Q: What does HSE06+SOC give for holes in the valence band of Sr2MgWN4 (Pmmn, #59)?
A: The Seebeck coefficient α for a doping density of 1e+18/cm³ at 600 K is 752 μV K⁻¹, the Seebeck coefficient α for a doping density of 1e+19/cm³ at 600 K is 554 μV K⁻¹, the Seebeck coefficient α for a doping density of 1e+20/cm³ at 600 K is 359 μV K⁻¹ and the Seebeck coefficient α for a doping density of 1e+21/cm³ at 600 K is 180 μV K⁻¹.

Task: estimate the DFT (r2SCAN) result for Y2Pd4InAl (P-3m1, #164).
Answer: ωp 5.06 eV, root-mean-square Fermi velocity 5.94 ×10⁵ m/s, bulk resistivity × electron mean free path 12.3 ×10⁻¹⁶ Ω m², smallest principal plasma frequency 3.99 eV, maximum plasma energy ħω_p 5.51 eV and ρλ product along the best axis 10.5 ×10⁻¹⁶ Ω m²

Q: What does r2SCAN+rVV10 give for C2O5F2 (P41212)?
A: The nearest-neighbour C–O distance is 1.18 Å, the nearest-neighbour C–F distance is 1.32 Å and the dNN(O–O) is 1.42 Å.

Q: What does r2SCAN+rVV10 with HSE06 band edges give for the tetragonal HgCdTe2(100) [zincblende (110)]/rhombohedral Al2O3(01-12) heterojunction?
A: The valence band offset ΔEv (positive if lower in Al2O3) is 3.18 eV and the conduction band offset ΔEc (positive if lower in Al2O3) is -4.58 eV.

Q: What does HSE06+SOC give for Hg0.3125Zn0.6875S/Si0.03125Ge0.96875 on Al0.9375Ga0.0625As(110)?
A: The valence band offset ΔEv (positive if lower in Si0.03125Ge0.96875) is -1.614 eV, the theoretical band gap Eg of Hg0.3125Zn0.6875S is 1.883 eV and the theoretical band gap Eg of Si0.03125Ge0.96875 is 0.674 eV.

Q: What does r2SCAN+D4 give for AgBiO2 (P21/m, #11)?
A: The static relative permittivity is 21.8.

Task: estimate the DFT (r2SCAN) result for Na3Al2(PO4)2F3 (Cmc21, #36).
Answer: nearest-neighbour P–O distance 1.53 Å, nearest-neighbour Al–F distance 1.83 Å, nearest-neighbour Na–O distance 2.34 Å and nearest-neighbour Na–F distance 2.35 Å

Task: estimate the PET-OMat-S (machine-learned potential) result for GeSiS2Se2 (C2, #5).
Answer: lowest zone-center optical phonon frequency (negative if imaginary) 51.53 cm^-1, isotropic average of the lattice thermal conductivity tensor at 300 K 4.506 W m⁻¹ K⁻¹ and average κL at 300 K (isotopically pure) 4.623 W m⁻¹ K⁻¹

Q: What does DFT (r2SCAN) give for Co2NiGa (Cmcm, #63)?
A: The volume is 11.4 Å^3/atom.

Task: estimate the DFT (r2SCAN) result for tin-119 Mössbauer spectra of YCuSnS3 (Pnma, #62).
Answer: Sn isomer shift relative to CaSnO3 or SnO2 3.79 mm/s, quadrupole splitting (QS) at the Sn site 0.55 mm/s, electric field gradient (EFG) Vzz at tin nuclei -6.00 ×10²¹ V/m² and (Vxx − Vyy)/Vzz at the Sn site 0.83

Q: What does r2SCAN+D3(BJ) give for C6Br4O6Ru2 (C2/m, #12) (+3.6% shear, axes [100] and [010]) (remark: doubtful)?
A: The conduction-band effective mass is 3.28 m_0.

Task: estimate the r2SCAN+rVV10 result for the (001) surface of C24H22Na2O12P4 (P-1) (ending in Na over O).
Answer: theoretical Eg(surface) 3.12 eV

Task: estimate the DFT (r2SCAN) result for HfNiB3 (Cmcm, #63).
Answer: absolute local spin moment on Ni including SOC 0.29 Bohr magnetons

Task: estimate the DFT (r2SCAN) result for InZr2(PO4)3 (R-3c, #167).
Answer: In 5s orbital occupancy per atom 1.9, normalized first moment of the occupied In 5s projected density of states about the VBM -0.86 eV, In 5p orbital occupancy per atom 0.4, normalized first moment of the occupied In 5p projected density of states about the VBM -3.52 eV, Zr 4d orbital occupancy per atom 1.7 and normalized first moment of the occupied Zr 4d projected density of states about the VBM -4.65 eV

Q: What does DFT (r2SCAN) give for Ca3Pd7Al2 (R-3m)?
A: The 11 component of the elastic stiffness tensor in Voigt notation is 166 GPa, the 12 component of the elastic stiffness tensor in Voigt notation is 71.5 GPa, the 13 component of the elastic stiffness tensor in Voigt notation is 68.2 GPa, the 33 component of the elastic stiffness tensor in Voigt notation is 182 GPa, the 44 component of the elastic stiffness tensor in Voigt notation is 34.8 GPa and the 14 component of the elastic stiffness tensor in Voigt notation is 10.1 GPa.

Q: What does r2SCAN with HSE06 band edges give for a hydrogen interstitial (H_i) in Ba2Bi2O7 (Imma, #74) (chemical potentials set by the host's decomposition products)?
A: The formation energy E_f of the defect with charge +1 for a Fermi level at the top of the valence band is -1.23 eV.

Q: What does r2SCAN+rVV10 with HSE06 band edges give for antisite selenium on the arsenic sublattice (SeAs) in As2SeS2 (P21/c, #14) (4e site (0.05, 0.13, 0.28))?
A: The ε(+/0) − Ev is 1.01 eV, the Ec − ε(+/0) is 0.78 eV, the ε(0/-) − Ev is 1.09 eV and the Ec − ε(0/-) is 0.70 eV.

Experimentally, NdTeO3Br (P4/nmm) has a volume of 18.55 Å³/atom (293 K, diffraction).
Task: estimate the r2SCAN+rVV10 result for NdTeO3Br (P4/nmm).
Answer: volume 16.6 Å^3/atom

Task: estimate the DFT (r2SCAN) result for Ta4GaC2P (P-6m2, #187).
Answer: L* value 74, CIE a* 3, b* (CIELAB color) -2 and C*ab 4

Q: What does hybrid DFT (HSE06) give for a (101)-oriented AgCuIn2Se4 surface (I-4, #82) (Cu-terminated, with Se and Ag beneath, from the bulk band edges)?
A: The surface IP is 5.78 eV.

Task: estimate the hybrid DFT (HSE06) result for a silver interstitial (Ag_i) in Si42.86N57.14 glass (remark: this method missed its lab check in oxides; a learned potential made the glass; only 3 of 6 sites gave a value).
Answer: SD of vertical charge transition level from E_VBM across defect sites (q: +2 → +1) 0.18 eV and SD of vertical charge transition level from E_VBM across defect sites (q: -1 → 0) 0.43 eV

Q: What does DFT (r2SCAN) give for Pb15HfZr16O48 (Cm, #8)?
A: The net spin moment is 0.01 μB per atom.

Task: estimate the DFT (r2SCAN) result for Ti3Pt2Ga2 (C2/m, #12).
Answer: titanium 3d density of states at the Fermi energy per eV per titanium atom 0.62, platinum 5d density of states at the Fermi energy per eV per platinum atom 0.19, gallium 4s density of states at the Fermi energy per eV per gallium atom 0.007 and gallium 4p density of states at the Fermi energy per eV per gallium atom 0.16

Task: estimate the WC result for rhombohedral LaGaO3 (+5.4% shear, axes [0001] and [1-100]).
Answer: conduction-band effective mass 0.48 m_0